compound & space group & system & functional & remark & theoretical band gap [eV] & observed \\
\hline
HfAuCuIn & - & (110) film, thickness ≈ 9 Å & vdW-DF3-opt1 & - & 0.00 & - \\
C8H9NO3 & P-1 & - & HSE06 & - & 3.48 & - \\
CsSrPuBr6 & P-31c, #163 & - & HSE06 & - & 3.56 & - \\
defect chalcopyrite HgGa2S4 & I-4 & - & LAK & - & 2.47 & band gap 2.84 eV \\
Rb2NaMn3F12 & P-1, #2 & - & r²SCAN+U & - & 1.92 & - \\
LuAgTe2 & P-42_1m, #113 & - & SCAN+rVV10 & - & 0.94 & - \\
CsNa2Bi & Fm-3m, #225 & - & HSE06 & - & 0.54 & - \\
Ta3N5 & Cmcm & on the r2SCAN structure & CAM-B3LYP & - & 5.06 & - \\
Sc2GeSe4 & C2/m, #12 & - & PBEsol & - & 0.33 & - \\
Zr5Zn2 & C2/c & - & r²SCAN & - & 0.00 & - \\
Sr2NbO4 & I4/mmm & at 10 GPa & r²SCAN & - & 0.00 & - \\
RbSmTe2 & R-3m & - & HSE06 & 4f levels left out & 1.90 & - \\
KNa2P & Immm & - & MVS & - & 2.22 & - \\
PdCu5 & P-62m, #189 & - & r²SCAN & - & 0.00 & - \\
CaGe2S4 & Pnma & - & HSE06 & - & 2.21 & - \\
cubic calcium titanate & - & - & HSE06 & - & 3.43 & CaTiO3 (perovskite): band gap 3.5 eV (approximate value) \\
alpha-gallium(III) oxide & R-3c, #167 & - & r²SCAN & - & 3.55 & band gap 5.1 eV (α, corundum) \\
Ba2Cu3O4Cl2 & I4/mmm & - & r²SCANh & - & 1.29 & - \\
NaSeO4 & P-1, #2 & - & HSE06 & - & 5.14 & - \\
Ti6CO2 & Pnnm, #58 & (001) face, film 4.4 angstroms in thickness & HSE06 & - & 0.00 & - \\
CaTb6PtI12 & R-3 & - & HSE06 & 4f levels left out & 1.15 & - \\
AgIn15Se16S8 & P1, #1 & - & HSE06 & - & 0.66 & - \\
YInN2 & Pmn2_1, #31 & - & HSE06 & - & 2.12 & - \\
Fe3(O2)4(PO4)2 & P-1, #2 & - & HSE06 & - & 2.39 & - \\